Calculated properties

Formula  Symmetry  Theory  V/N [Å3/atom]  measured
Sr5Cr2N6  C2/c  DFT (r2SCAN)  17.0  -
C2H5O6P  P21/c  r²SCAN+rVV10  9.4  volume = 10.19 Å³/atom (diffraction)
CoPtP₄  P2₁/c, no. 14  DFT (r2SCAN)  14.4  -
In₃Al₂AsSb₄  R3m, no. 160  hybrid DFT (HSE06)  31.3  -
Mg5PdSn  P4/mmm  PET-MAD-S 1.6 (machine-learned potential)  21.1  -
Zr₃Te₂  I4/mmm, no. 139  r²SCAN+rVV10  25.6  -
CaCu5-type LaNi₅  -  r²SCAN+rVV10  13.8  volume = 14.42 Å³/atom (diffraction)
TiIrZnGa  F-43m  DFT (r2SCAN)  14.3  -